According to r²SCAN, YSc4 (space group I4/mmm) has a real permittivity ε′ at 633 nm of -2.6 and an imaginary part of the dielectric function at 633 nm of 13. At the HSE level, Nb2Te3 (space group C2/m) shows a calculated Eg (with SOC) of 0.00 eV. At the r2SCAN with HSE06 band edges level, N on Si's site in LiSi2N3 (space group Cmc21) shows a (2-/3-) level relative to the valence band maximum of 4.17 eV and a (2-/3-) level's depth below the conduction band minimum of 2.33 eV. According to HSE, ordered Cd0.5Zn0.5Se0.5S0.5 (space group R3m) has a calculated VBM–CBM gap of 2.23 eV. Measurements on Cd0.5Zn0.5Se0.5S0.5 (wurtzite, P63mc) find a band gap of 2.43 eV (film, 300 K, optical transmission). According to PBE0, rock-salt ytterbium monoselenide (space group Fm-3m) has an isotropic shear modulus of 36.6 GPa, a polycrystalline Young's modulus E of 88.2 GPa, an isotropic Poisson's ratio of 0.203, a single-crystal elastic constant C11 of 120 GPa, a single-crystal elastic constant C12 of 14.5 GPa and a single-crystal elastic constant C13 of 14.5 GPa. According to GGA-PBEsol, Sc3CoGa3Ge2 (space group P-62m) (+1.5% [1-100] uniaxial strain) has a D(E) averaged from about 0.2 eV below to about 0.2 eV above EF of 0.314 states/eV per atom, an energy difference ΔE with respect to the unstrained lattice of 1.833 meV per atom and a uniaxial stress σ (positive in tension) of 2.330 GPa. According to r2SCAN+U+rVV10, Ni2Mo2Cl11 (space group P-1) has a volume per atom of 24.2 A^3/atom. At the r2SCAN with HSE06 band edges level, Ge vacancy in Bi4Ge3O12 (space group I-43d) (in the growth that favours it most) shows a formation energy for EF in the middle of the band gap of 2.39 eV. At the CAM-B3LYP level, CaZn7O8 (space group P3m1) shows a calculated smallest direct gap of 5.838 eV. At the r²SCAN level, K2CaAs2O7 (space group P21/c) shows a calculated lowest direct bandgap of 4.57 eV. At the RPBE level, barium nickel tantalate (space group P-3m1) shows a spin moment per Ni atom of 1.62 Bohr magnetons. At the r²SCAN level, Ba4Sn3O10 (space group I4/mmm) (T = 300 K) shows a cutoff frequency for 50% of the phonon heat transport in 100 nm grains of 92 cm^-1 and a cutoff frequency for 90% of the phonon heat transport in 100 nm grains of 296 cm^-1.